Q: What does PW91 give for copper (Cu) [Fm3̄m]?
A: The calculated band gap is 0.0 eV.
As measured, it has a band gap of 0 eV (a metal, no gap).

Task: estimate the HSE06+D3 result for Sr6Pb2TeBr14 [Cm].
Answer: calculated band gap 3.1 eV

Task: estimate the DFT (PBE) result for alpha-silicon nitride [P31c] (-3% [11̄00] uniaxial strain).
Answer: calculated band gap 4.8 eV
In the lab, unstrained Si3N4 (P31c) shows an optical gap of 5.6 eV (powder, diffuse reflectance edge).

Task: estimate the PBE+D3(BJ) result for Cd5Se2Te3 [R3m].
Answer: calculated band gap 0.2 eV
When CdSe0.4Te0.6 (alloy) is measured, the band gap is 1.32 eV (minimum of gap versus composition).

Q: What does r2SCAN meta-GGA give for Ac₃Ir [C2/m]?
A: The calculated band gap is 0.0 eV.

Q: What does DFT (PBEsol) give for In₂AlGaO₆ [R3]?
A: The calculated band gap is 2.1 eV.

Task: estimate the r2SCAN meta-GGA result for RbHClF [Ima2].
Answer: calculated band gap 5.7 eV

Task: estimate the r2SCAN+U result for CuMnCrO₆ [P1̄].
Answer: calculated band gap 1.1 eV

Q: What does optB88-vdW give for α-SnO [P4/nmm] (-1.2% biaxial strain in the (001) plane)?
A: The calculated band gap is 0.3 eV.
Experimentally, unstrained SnO (P4/nmm) has a band gap of 0.7 eV.

Q: What does HSE06+D3 give for PtSbAs [P2₁3]?
A: The calculated band gap is 0.6 eV.

Q: What does DFT (PBEsol) give for LuAuGe [P6₃mc] (at 4 gigapascals)?
A: The calculated band gap is 0.0 eV.

Q: What does GW (G₀W₀@PBE) give for tetragonal PbTiO3 [P4mm]?
A: The calculated band gap is 3.6 eV.

Q: What does HSE06 hybrid DFT give for Zr₂HfO₆ [P3̄m1]?
A: The calculated band gap is 5.0 eV.

Task: estimate the HSE06 hybrid DFT result for Tl₂AlSe₂Br [I4̄m2].
Answer: calculated band gap 1.8 eV

Task: estimate the DFT (PBEsol) result for Li2RhBi [F-43m].
Answer: calculated band gap 0.0 eV

Task: estimate the r2SCAN+rVV10 result for Fr₂NaSbI₆ [I4/m].
Answer: calculated band gap 2.2 eV

Q: What does HSE06 hybrid DFT give for Tl₂PtSe₂ [Cmmm]?
A: The calculated band gap is 0.2 eV.

Task: estimate the HSE06 with spin-orbit coupling result for CdInAsS [R3m].
Answer: calculated band gap 0.7 eV

Task: estimate the r2SCAN+U result for Sr₃MgCoO₆ [Cmcm].
Answer: calculated band gap 0.9 eV

Q: What does HSE06 hybrid DFT give for Ge₇Si [Amm2]?
A: The calculated band gap is 0.8 eV.

Q: What does HSE06 hybrid DFT give for BaCd₂P₂ [P3̄m1]?
A: The calculated band gap is 1.5 eV.
When it is measured, the band gap is 1.46 eV (powder, photoluminescence).

Q: What does HSE06@PBE give for zinc(II) oxide (ZnO) [F4̄3m] (biaxially strained by +1.5% in the (001) plane, cell otherwise fixed)?
A: The calculated band gap is 2.4 eV.
In the lab, unstrained ZnO (zinc blende, F-43m) shows a band gap of 3.27 eV.

Task: estimate the HSE06 hybrid DFT result for In₃SnPSe₃ [P3m1].
Answer: calculated band gap 0.8 eV

Task: estimate the HSE06@PBE result for fluorite-type barium chloride.
Answer: calculated band gap 6.9 eV